Calculated properties

## Cu2InAlS4 in I-4, at 300 K
r²SCAN results
ω at 50% κ_ph accumulation (100 nm grains): 47 cm-1
ω at 90% κ_ph accumulation (100 nm grains): 71 cm-1

## Y₅Ru in No. 123
r²SCAN results
imaginary dielectric function ε_2 (interband only) at 3 eV: 11
imaginary dielectric function ε_2 (interband only) at 5 eV: 4.5

## MgYAlPb₂ in No. 156
PET-OMat-S (machine-learned potential) results
formation enthalpy: -0.1 eV per atom

## ScTiFe₄ in No. 216
r²SCAN results
formation enthalpy: -0.2 eV per atom

## O'3-sodium nickel oxide in No. 12
vdW-DF-cx results
Ni spin moment: 0.69 μ_B
measured: ordered moment = 1 μB (monoclinic Jahn-Teller distorted layered structure, powder, for Ni, neutron diffraction)

## K₂MnBr₅ in No. 107
r2SCAN+rVV10, with HSE06's ε∞ results
highest Γ-point phonon frequency including LO–TO splitting: 283 cm-1

## amorphous HfSiO₄, substitutional Zr impurity at the Si site, mean across sites
HSE06 results
remark: this method failed its lab check; a learned potential made the glass; the carrier often lies away from the defect
ε(0/-) − E_v: 5.39 eV
E_c − ε(0/-): 0.55 eV

## Cs₃Sm₃PuS₈ in No. 166
r2SCAN+rVV10 shifted to the HSE06 gap results
remark: 4f levels left out
computed absorption threshold measured from the band-gap energy: 0.19 eV
threshold energy for direct absorption of 10 per micrometer: 3.95 eV
α_dir(589 nm): 0.16 per μm
theoretical maximum power conversion efficiency of a 0.5 μm thick solar cell from direct absorption: 17.1 %